Calculated properties

CuGeON (Pmc2₁) / r²SCAN / phonon entropy Sph(50 K): 6.8 J/(mol K) / phonon entropy Sph(100 K): 23.6 J/(mol K) / phonon entropy Sph(200 K): 55.6 J/(mol K) / phonon entropy Sph(298 K): 82.0 J/(mol K) / phonon entropy Sph(600 K): 139.6 J/(mol K) / phonon entropy Sph(1000 K): 187.6 J/(mol K)
MgCuAgF₆ (P3̄1c) / r²SCAN / phonon entropy Sph(50 K): 20.7 J/(mol K) / phonon entropy Sph(100 K): 63.9 J/(mol K) / phonon entropy Sph(200 K): 153.0 J/(mol K) / phonon entropy Sph(298 K): 224.1 J/(mol K) / phonon entropy Sph(600 K): 368.1 J/(mol K) / phonon entropy Sph(1000 K): 479.7 J/(mol K)
CdBaO₂ (Pnma) / r²SCAN / phonon entropy Sph(50 K): 12.8 J/(mol K) / phonon entropy Sph(100 K): 40.0 J/(mol K) / phonon entropy Sph(200 K): 87.2 J/(mol K) / phonon entropy Sph(298 K): 121.2 J/(mol K) / phonon entropy Sph(600 K): 186.8 J/(mol K) / phonon entropy Sph(1000 K): 237.2 J/(mol K)
buetschliite-type K₂MnSe₂O₆ / r²SCAN+U / phonon entropy Sph(50 K): 30 J/(mol K) / phonon entropy Sph(100 K): 97 J/(mol K) / phonon entropy Sph(200 K): 209 J/(mol K) / phonon entropy Sph(298 K): 292 J/(mol K) / phonon entropy Sph(600 K): 461 J/(mol K) / phonon entropy Sph(1000 K): 595 J/(mol K)
RhTbO₃ (Pnma) / r²SCAN / phonon entropy Sph(50 K): 7.0 J/(mol K) / phonon entropy Sph(100 K): 26.0 J/(mol K) / phonon entropy Sph(200 K): 66.0 J/(mol K) / phonon entropy Sph(298 K): 101.0 J/(mol K) / phonon entropy Sph(600 K): 176.5 J/(mol K) / phonon entropy Sph(1000 K): 237.5 J/(mol K)
CaZnAsF (P4/nmm) / r²SCAN / phonon entropy Sph(50 K): 11.2 J/(mol K) / phonon entropy Sph(100 K): 40.0 J/(mol K) / phonon entropy Sph(200 K): 90.8 J/(mol K) / phonon entropy Sph(298 K): 126.8 J/(mol K) / phonon entropy Sph(600 K): 193.6 J/(mol K) / phonon entropy Sph(1000 K): 244.0 J/(mol K)
chromic sulphate (Cr2(SO4)3) (R3̄) / r²SCAN+U / phonon entropy Sph(50 K): 15 J/(mol K) / phonon entropy Sph(100 K): 60 J/(mol K) / phonon entropy Sph(200 K): 163 J/(mol K) / phonon entropy Sph(298 K): 255 J/(mol K) / phonon entropy Sph(600 K): 474 J/(mol K) / phonon entropy Sph(1000 K): 668 J/(mol K); vs measured: standard entropy 269.9 J/(mol K) (298 K)
zinc-blende boron monophosphide (BP) / r²SCAN / phonon entropy Sph(50 K): 0.2 J/(mol K) / phonon entropy Sph(100 K): 1.8 J/(mol K) / phonon entropy Sph(200 K): 9.8 J/(mol K) / phonon entropy Sph(298 K): 19.2 J/(mol K) / phonon entropy Sph(600 K): 44.8 J/(mol K) / phonon entropy Sph(1000 K): 67.8 J/(mol K); vs measured: standard entropy 6.4 cal/(mol K) (cubic, 298 K)
CoK₂S₂ (Ibam) / r²SCAN+rVV10 / phonon entropy Sph(50 K): 20.0 J/(mol K) / phonon entropy Sph(100 K): 62.0 J/(mol K) / phonon entropy Sph(200 K): 129.0 J/(mol K) / phonon entropy Sph(298 K): 174.5 J/(mol K) / phonon entropy Sph(600 K): 258.5 J/(mol K) / phonon entropy Sph(1000 K): 321.5 J/(mol K)
AlYBa₂S₅ (Cmc2₁) / r²SCAN+rVV10 / phonon entropy Sph(50 K): 31.5 J/(mol K) / phonon entropy Sph(100 K): 94.5 J/(mol K) / phonon entropy Sph(200 K): 205.2 J/(mol K) / phonon entropy Sph(298 K): 283.5 J/(mol K) / phonon entropy Sph(600 K): 432.9 J/(mol K) / phonon entropy Sph(1000 K): 546.3 J/(mol K)
InFeF₆ (R3̄) / r²SCAN+U / phonon entropy Sph(50 K): 16.0 J/(mol K) / phonon entropy Sph(100 K): 55.2 J/(mol K) / phonon entropy Sph(200 K): 133.6 J/(mol K) / phonon entropy Sph(298 K): 196.0 J/(mol K) / phonon entropy Sph(600 K): 322.4 J/(mol K) / phonon entropy Sph(1000 K): 421.6 J/(mol K)
In₃AgAs₂Se₂ (P4̄m2) / r²SCAN+rVV10 / phonon entropy Sph(50 K): 64.8 J/(mol K) / phonon entropy Sph(100 K): 142.4 J/(mol K) / phonon entropy Sph(200 K): 256.8 J/(mol K) / phonon entropy Sph(298 K): 332.0 J/(mol K) / phonon entropy Sph(600 K): 468.0 J/(mol K) / phonon entropy Sph(1000 K): 568.8 J/(mol K)
AlSiTe₃ (P3̄1m) / r²SCAN+rVV10 / phonon entropy Sph(50 K): 27.5 J/(mol K) / phonon entropy Sph(100 K): 71.5 J/(mol K) / phonon entropy Sph(200 K): 137.0 J/(mol K) / phonon entropy Sph(298 K): 181.5 J/(mol K) / phonon entropy Sph(600 K): 265.0 J/(mol K) / phonon entropy Sph(1000 K): 328.0 J/(mol K)
rhombohedral germanium(II) telluride (GeTe) / r²SCAN+rVV10 / phonon entropy Sph(50 K): 14.8 J/(mol K) / phonon entropy Sph(100 K): 38.2 J/(mol K) / phonon entropy Sph(200 K): 69.2 J/(mol K) / phonon entropy Sph(298 K): 88.4 J/(mol K) / phonon entropy Sph(600 K): 122.8 J/(mol K) / phonon entropy Sph(1000 K): 148.2 J/(mol K); vs measured: standard entropy 88.9 J/(mol K) (trigonal, 298 K)
Sr4RhTaO8 (Cmmm) / r²SCAN / phonon entropy Sph(50 K): 27 J/(mol K) / phonon entropy Sph(100 K): 98 J/(mol K) / phonon entropy Sph(200 K): 234 J/(mol K) / phonon entropy Sph(298 K): 340 J/(mol K) / phonon entropy Sph(600 K): 557 J/(mol K) / phonon entropy Sph(1000 K): 728 J/(mol K)
NpPO₄F (P2₁/c) / r²SCAN / phonon entropy Sph(50 K): 11.9 J/(mol K) / phonon entropy Sph(100 K): 39.9 J/(mol K) / phonon entropy Sph(200 K): 95.2 J/(mol K) / phonon entropy Sph(298 K): 140.0 J/(mol K) / phonon entropy Sph(600 K): 238.0 J/(mol K) / phonon entropy Sph(1000 K): 320.6 J/(mol K)
La₂O₆Se (C2/c) / r²SCAN / phonon entropy Sph(50 K): 16.2 J/(mol K) / phonon entropy Sph(100 K): 57.6 J/(mol K) / phonon entropy Sph(200 K): 138.6 J/(mol K) / phonon entropy Sph(298 K): 202.5 J/(mol K) / phonon entropy Sph(600 K): 337.5 J/(mol K) / phonon entropy Sph(1000 K): 446.4 J/(mol K)
Sr2TeSe (R-3m) / r²SCAN+rVV10 / phonon entropy Sph(50 K): 25.2 J/(mol K) / phonon entropy Sph(100 K): 71.2 J/(mol K) / phonon entropy Sph(200 K): 132.8 J/(mol K) / phonon entropy Sph(298 K): 171.2 J/(mol K) / phonon entropy Sph(600 K): 240.0 J/(mol K) / phonon entropy Sph(1000 K): 290.8 J/(mol K)
HNO₃XeF₂ (Pnma) / r²SCAN+rVV10 / phonon entropy Sph(50 K): 32.0 J/(mol K) / phonon entropy Sph(100 K): 78.4 J/(mol K) / phonon entropy Sph(200 K): 146.4 J/(mol K) / phonon entropy Sph(298 K): 194.4 J/(mol K) / phonon entropy Sph(600 K): 298.4 J/(mol K) / phonon entropy Sph(1000 K): 386.4 J/(mol K)
PrKSiS₄ (P2₁) / r²SCAN+rVV10 / phonon entropy Sph(50 K): 25.9 J/(mol K) / phonon entropy Sph(100 K): 74.9 J/(mol K) / phonon entropy Sph(200 K): 156.1 J/(mol K) / phonon entropy Sph(298 K): 214.9 J/(mol K) / phonon entropy Sph(600 K): 328.3 J/(mol K) / phonon entropy Sph(1000 K): 415.8 J/(mol K)
La₂TeS₂ (P3̄m1) / r²SCAN+rVV10 / phonon entropy Sph(50 K): 26.0 J/(mol K) / phonon entropy Sph(100 K): 71.5 J/(mol K) / phonon entropy Sph(200 K): 140.5 J/(mol K) / phonon entropy Sph(298 K): 186.5 J/(mol K) / phonon entropy Sph(600 K): 271.0 J/(mol K) / phonon entropy Sph(1000 K): 334.0 J/(mol K)
TaGaMnO₆ (P4₂nm) / r²SCAN+U / phonon entropy Sph(50 K): 6.3 J/(mol K) / phonon entropy Sph(100 K): 29.7 J/(mol K) / phonon entropy Sph(200 K): 90.9 J/(mol K) / phonon entropy Sph(298 K): 148.5 J/(mol K) / phonon entropy Sph(600 K): 279.9 J/(mol K) / phonon entropy Sph(1000 K): 387.9 J/(mol K)
bertrandite (Be₄Si₂O₉H₂) / r²SCAN / phonon entropy Sph(50 K): 3 J/(mol K) / phonon entropy Sph(100 K): 24 J/(mol K) / phonon entropy Sph(200 K): 90 J/(mol K) / phonon entropy Sph(298 K): 163 J/(mol K) / phonon entropy Sph(600 K): 364 J/(mol K) / phonon entropy Sph(1000 K): 547 J/(mol K); vs measured: standard entropy 172 J/(mol K) (298.15 K, quasi-adiabatic calorimetry)
C₁₂H₁₆AgBF₄N₄O₂ (P4̄) / r²SCAN+rVV10 / phonon entropy Sph(50 K): 88 J/(mol K) / phonon entropy Sph(100 K): 212 J/(mol K) / phonon entropy Sph(200 K): 408 J/(mol K) / phonon entropy Sph(298 K): 564 J/(mol K) / phonon entropy Sph(600 K): 936 J/(mol K) / phonon entropy Sph(1000 K): 1300 J/(mol K)
Zn2FeCr3O8 (R-3m) / r²SCAN+U / phonon entropy Sph(50 K): 8 J/(mol K) / phonon entropy Sph(100 K): 41 J/(mol K) / phonon entropy Sph(200 K): 133 J/(mol K) / phonon entropy Sph(298 K): 224 J/(mol K) / phonon entropy Sph(600 K): 430 J/(mol K) / phonon entropy Sph(1000 K): 599 J/(mol K)
CdP2O6 (C2/c) / r²SCAN / phonon entropy Sph(50 K): 17.1 J/(mol K) / phonon entropy Sph(100 K): 50.4 J/(mol K) / phonon entropy Sph(200 K): 112.5 J/(mol K) / phonon entropy Sph(298 K): 164.7 J/(mol K) / phonon entropy Sph(600 K): 282.6 J/(mol K) / phonon entropy Sph(1000 K): 386.1 J/(mol K)
VBiCa₂O₆ (Cmc2₁) / r²SCAN / phonon entropy Sph(50 K): 19 J/(mol K) / phonon entropy Sph(100 K): 62 J/(mol K) / phonon entropy Sph(200 K): 150 J/(mol K) / phonon entropy Sph(298 K): 221 J/(mol K) / phonon entropy Sph(600 K): 373 J/(mol K) / phonon entropy Sph(1000 K): 494 J/(mol K)
Ba7Sn(BO3)6 (R-3) / r²SCAN / phonon entropy Sph(50 K): 80 J/(mol K) / phonon entropy Sph(100 K): 230 J/(mol K) / phonon entropy Sph(200 K): 496 J/(mol K) / phonon entropy Sph(298 K): 698 J/(mol K) / phonon entropy Sph(600 K): 1139 J/(mol K) / phonon entropy Sph(1000 K): 1510 J/(mol K)
Ba3ZrNb2O9 (P-3m1) / r²SCAN / phonon entropy Sph(50 K): 26 J/(mol K) / phonon entropy Sph(100 K): 92 J/(mol K) / phonon entropy Sph(200 K): 231 J/(mol K) / phonon entropy Sph(298 K): 345 J/(mol K) / phonon entropy Sph(600 K): 579 J/(mol K) / phonon entropy Sph(1000 K): 765 J/(mol K)
Tb2TiO5 (Pnma) / r²SCAN / phonon entropy Sph(50 K): 10.4 J/(mol K) / phonon entropy Sph(100 K): 39.2 J/(mol K) / phonon entropy Sph(200 K): 104.0 J/(mol K) / phonon entropy Sph(298 K): 160.0 J/(mol K) / phonon entropy Sph(600 K): 280.8 J/(mol K) / phonon entropy Sph(1000 K): 377.6 J/(mol K)
Al₈Cu₄Y (I4/mmm) / r²SCAN / phonon entropy Sph(50 K): 18 J/(mol K) / phonon entropy Sph(100 K): 90 J/(mol K) / phonon entropy Sph(200 K): 238 J/(mol K) / phonon entropy Sph(298 K): 348 J/(mol K) / phonon entropy Sph(600 K): 563 J/(mol K) / phonon entropy Sph(1000 K): 725 J/(mol K)
TiInBa₂S₅ (Cmc2₁) / r²SCAN+rVV10 / phonon entropy Sph(50 K): 36.0 J/(mol K) / phonon entropy Sph(100 K): 106.2 J/(mol K) / phonon entropy Sph(200 K): 221.4 J/(mol K) / phonon entropy Sph(298 K): 301.5 J/(mol K) / phonon entropy Sph(600 K): 451.8 J/(mol K) / phonon entropy Sph(1000 K): 565.2 J/(mol K)